Computed values

## K2TeI2Cl4 (space group I4/m)
r2SCAN+rVV10 results
energy separation between the two highest valence bands: 0.95 eV

## Mg₂S₃Sr (space group P3̄m1)
MACE-MPA-0 (machine-learned potential) results
bulk modulus B0: 63 GPa

## AlFe₆Si (space group P4/mmm)
DFT (r2SCAN) results
remark: metallic, and in good metals electrons carry most of the heat
B/G: 2.38
longitudinal wave velocity: 6.12 km s⁻¹
transverse sound velocity: 3.18 km s⁻¹
Debye velocity: 3.55 km s⁻¹
ΘD: 465 K
κ_min: 1.3 W/m-K

## Dy2FeGa6 (space group Fm-3m)
DFT (r2SCAN) results
ΔHf: -0.54 eV per atom

## AlLa₂O₆V (space group P2₁/c)
r2SCAN+U results
computed E_gap: 1.29 eV

## NaBiMn2Cl8 (space group P2/m)
r2SCAN+U+rVV10 results
computed direct gap Eg^dir: 3.43 eV
computed Eg (with SOC): 2.49 eV

## Zr6Cu5Ga (space group Immm)
DFT (r2SCAN) results
magnetization M: 0.30 μB per atom

## Bi2GeSe4 (space group R3m)
r2SCAN+rVV10 and r2SCAN results
remark: signs depend on the cell's orientation
piezoelectric constant e15: -0.32 C/m2
piezoelectric constant e22: -0.37 C/m2
piezoelectric constant e31: 0.02 C/m2
piezoelectric constant e33: -0.84 C/m2

## Cr₂O₄Si (space group Fddd)
rVV10 results
V/N: 11.1 A^3/atom
experiment: volume 10.89 Å³/atom (diffraction)

## C₂CuF₁₂Fe₂GeO₄ (space group C2/m)
hybrid DFT (HSE06) results
computed E_gap: 4.41 eV

## AlCrFe₁₄ (space group P4/mmm)
DFT (r2SCAN) results
magnetization M: 2.07 μB per atom

## B₂InRu₅Zr₂ (space group P4/mbm)
DFT (r2SCAN) results
C_abs/V of a small sphere in water (400–700 nm): 8.9 μm²/μm³
C_abs/V of a small sphere in water (700–1350 nm): 5.4 μm²/μm³

## In₂S₂Se₂Sr (space group Cccm), hole carriers
HSE06 + spin-orbit coupling results
S (900 K, doping 1e+18 cm⁻³): 730 μV/K
S (900 K, doping 1e+19 cm⁻³): 532 μV/K
S (900 K, doping 1e+20 cm⁻³): 336 μV/K
S (900 K, doping 1e+21 cm⁻³): 151 μV/K

## CoO₂ (space group C2/m), at 600 K
r2SCAN+U+rVV10 results
frequency below which phonons contribute 50% of κL: 161 cm-1
frequency below which phonons contribute 90% of κL: 349 cm-1

## K₃O₉U₂Y (space group P3̄m1)
r2SCAN shifted to the HSE06 gap + spin-orbit coupling results
n∞: 1.97
ε∞: 3.89
refractive index at 589 nm: 2.03
birefringence Δn at long wavelengths: 0.006
birefringence Δn at 589 nm: 0.008
Abbe number Vd: 23

## Fd-3m YRh2(110) on Fm-3m GeTe(110)
r2SCAN+rVV10 results
remark: this method failed a lab check: work of separation
work of separation (WoS): 2.55 J/m^2